First-principles data

crystal, symmetry, system, measured, theory, remark, result
HoMoB4, Pbam, at 600 K, -, r2SCAN meta-GGA, -, phononic part of the thermal conductivity for heat flow along the crystallographic a axis 12 W/m-K; b-axis lattice thermal conductivity 11 W/m-K; κ_ph ∥ c 15 W/m-K
orthorhombic ZnHf2N, Cmcm, -, -, r2SCAN meta-GGA, -, average volume per atom 14.9 Å³/atom
monoclinic Y5CTe5, C2/m, -, -, r²SCAN+rVV10, -, plasma frequency ω_p 2.38 eV; rms electron group velocity at E_F 4.87 ×10⁵ m/s; product of electrical resistivity ρ and carrier mean free path λ 43.3 ×10⁻¹⁶ Ω m²; lowest free-carrier plasma energy 2.04 eV; plasma frequency along the direction where it is highest 2.84 eV; best-axis ρλ 33.6 ×10⁻¹⁶ Ω m²
monoclinic ZnZr2Si, P21/m, -, -, r2SCAN meta-GGA, -, bulk modulus B 131 GPa
orthorhombic ScCuBaTe3, Cmcm, -, -, r²SCAN with spin–orbit coupling, "The undoped crystal's own electrons and holes change the coefficient by 10 μV/K or more up to 10¹⁹ per cm³ at 600 K and up to 10¹⁹ at 900 K, and the second set's often at heavier doping and lower temperature too. Those values hang on the gap, and on giving electrons and holes the same relaxation time. r2SCAN usually makes a gap too narrow. HSE06 gives these bands a gap of 0.60 eV", intrinsic S at room temperature (DOS scattering model) 333 μV/K; intrinsic S at T = 600 K (DOS scattering model) 162 μV/K; intrinsic S at T = 900 K (DOS scattering model) 102 μV/K
monoclinic Pd7La3Ge4, C2/m, -, -, r2SCAN meta-GGA, -, R at λ = 450 nm 48 %; R at λ = 550 nm 50 %; R at λ = 633 nm 48 %; R at λ = 650 nm 48 %
orthorhombic RhLa3O7, Cmcm, -, -, r2SCAN meta-GGA, -, mean-field ordering temperature 49 K; Weiss temperature 49 K; magnon band width 31 meV
pyrochlore Ti2Tb2O7, -, -, -, r2SCAN meta-GGA, -, mean on-site force constant Φ_ii of Tb 203 N/m; mean on-site force constant Φ_ii of Ti 283 N/m; mean on-site force constant Φ_ii of O 196 N/m
NaSbSeTe, R3m, -, -, PET-OMAD-S (machine-learned potential), -, elastic modulus C44 16.98 GPa; Poisson's ratio (Hill) 0.279; polycrystalline longitudinal sound velocity 3.209 km/s; polycrystalline transverse sound velocity 1.778 km/s; Debye temperature from elastic wave velocities 193.6 K
Imma MgB7(011) on F-43m InAs(110), -, -, -, r²SCAN+rVV10 with HSE06 band edges, -, valence-band offset (MgB7 minus InAs) 0.0211 eV; conduction-band offset (MgB7 minus InAs) 1.88 eV
Ag2AuZn8, C2/m, -, -, r2SCAN meta-GGA, -, Fermi-level DOS projected onto Ag 4d orbitals (per eV per Ag atom) 0.036; Fermi-level DOS projected onto Au 5d orbitals (per eV per Au atom) 0.040; Fermi-level DOS projected onto Zn 3d orbitals (per eV per Zn atom) 0.005
hexagonal PdScP (10-10), P-62m, 5.7 Å film, -, GGA-PBEsol, -, surface energy γ 1.88 J/m²
triclinic Nb4Li3O12, P1, -, -, r2SCAN meta-GGA, -, "volume dependence of the magnetic moment, ∂ln m/∂ln V 0.17; bulk modulus under hydrostatic loading 95.4 GPa"
tetragonal In2GeS, I-42d, -, -, phonons at Γ and the response to a field (r²SCAN+rVV10), -, zero-frequency dielectric constant ε(0) given to AMSET 16.8; effective polar-optical-phonon (POP) energy 32 meV
TlSe-type InTlS2, -, -, InTlS2 (P63/mmc): volume = 23.43 Å³/atom (diffraction), HSE06 hybrid DFT, -, average volume per atom 26.5 Å³/atom
monoclinic CdBi2S4, C2/m, -, -, rVV10, -, formation energy per atom -0.49 eV atom⁻¹
monoclinic SnMnPb2Br8, P2/m, -, -, r²SCAN+U+rVV10 shifted to the HSE06 gap, -, "direct optical absorption onset E_onset at 1 μm⁻¹ 3.38 eV; calculated absorption onset relative to the band gap 0.34 eV; direct optical absorption onset E_onset at 10 μm⁻¹ 3.53 eV; absorption coefficient at 589 nm from direct transitions 0.00 per μm; ideal solar cell efficiency η (thickness L = 0.5 μm, direct absorption) 1.7 %"
CaAg2Zn2, I4/mmm, -, -, r2SCAN meta-GGA, -, optical absorption per unit volume of a small spherical particle in water between 400 and 700 nm 23 μm²/μm³; optical absorption per unit volume of a small spherical particle in water between 700 and 1350 nm 2.0 μm²/μm³
cubic Bi2SnHg, Pm-3m, -, -, HISS, -, calculated band-gap energy 0.00 eV
tetragonal TaAcO4, I41/a, -, -, r2SCAN meta-GGA, -, volumetric mass density 8.54 g/cm^3; energy above the convex hull of competing phases 25 meV atom⁻¹; E_coh per atom 7.31 eV atom⁻¹
MnV(PO4)2, P21/m, -, -, r²SCAN+U, -, manganese site moment 4.10 Bohr magnetons; vanadium site moment 0.89 Bohr magnetons
chalcopyrite GaCuS2, I-42d, -3% uniaxial strain along [110], "unstrained GaCuS2 (I-42d): a = 5.36 Å (298 K); unstrained GaCuS2 (chalcopyrite, I-42d): density = 4.35 g/cm³", HSE06 hybrid DFT, -, lattice parameter along the a axis 5.279 angstrom; unit cell dimension c 10.70 angstrom; volumetric mass density 4.399 g/cm^3; average nearest-neighbour interatomic distance 2.286 angstrom; minimum first-shell distance around S 2.280 angstrom; longest center-to-vertex distance in the S coordination polyhedron 2.313 angstrom
orthorhombic C6H8MnO4S2, P21212, -, -, r²SCAN+rVV10, -, maximum phonon frequency 3096 cm^-1; maximum ω_LO(Γ) 3096 cm^-1; DOS-weighted average phonon frequency ω_av 1004 cm^-1; Debye temperature from the mean phonon frequency 1925 K; largest phonon band gap 1364 cm^-1; zero-point energy 186.7 meV atom⁻¹
hexagonal Zn6YSr2, P6/mmm, -, -, r2SCAN meta-GGA, "metallic, and in good metals electrons carry most of the heat", B/G 2.57; speed of longitudinal sound waves 3.72 km/s; transverse acoustic velocity 1.88 km/s; average sound speed v_avg 2.11 km/s; Debye temperature 221 K; κ_min 0.51 W/m-K
trigonal BiMgRbBr6, P312, -, -, AM05, doubtful: it relaxed to a cell whose proportions differ from the given one's by over 8%, softest optical mode frequency at q = 0 (negative if unstable) 11.87 cm^-1
orthorhombic AlInAuCa, Amm2, -, -, r2SCAN meta-GGA, "metallic, and in good metals electrons carry most of the heat", B/G 1.68; speed of longitudinal sound waves 4.17 km/s; transverse acoustic velocity 2.40 km/s; average sound speed v_avg 2.67 km/s; Debye temperature 285 K; κ_min 0.64 W/m-K
rhombohedral NpPdNa2O6, R-3, 237Np Mössbauer spectrum, -, r2SCAN meta-GGA, -, Np IS vs. NpAl2 -61 mm/s
hexagonal MnRb2Po2S6, P63/mcm, -, -, r²SCAN+rVV10, -, energy above the convex hull 1 meV atom⁻¹; E_coh per atom 3.30 eV atom⁻¹; volumetric mass density 4.48 g/cm^3; formation energy with SOC -0.637 eV atom⁻¹
Ba4Ir3O10, Cmce, -, -, r2SCAN meta-GGA, -, bulk modulus B 108 GPa
DyMnO3, Pnma, -, -, r²SCAN+U, -, 11 component of the elastic stiffness tensor in Voigt notation 237 GPa; 12 component of the elastic stiffness tensor in Voigt notation 156 GPa; 13 component of the elastic stiffness tensor in Voigt notation 111 GPa; 22 component of the elastic stiffness tensor in Voigt notation 299 GPa; 23 component of the elastic stiffness tensor in Voigt notation 129 GPa; 33 component of the elastic stiffness tensor in Voigt notation 276 GPa
"amorphous Fe-Co-Zr-Ga (21 at.% Co, 13 at.% Zr and 7 at.% Ga, balance Fe)", -, -, -, r2SCAN meta-GGA, a learned potential made the glass, harmonic heat capacity at 500 K 0.391 J/(g K); harmonic heat capacity at 600 K 0.394 J/(g K)
orthorhombic Au6Ag5Mn, Immm, -, -, r2SCAN meta-GGA, -, absolute value of the spin moment μ_S at the Mn site (SOC included) 4.33 Bohr magnetons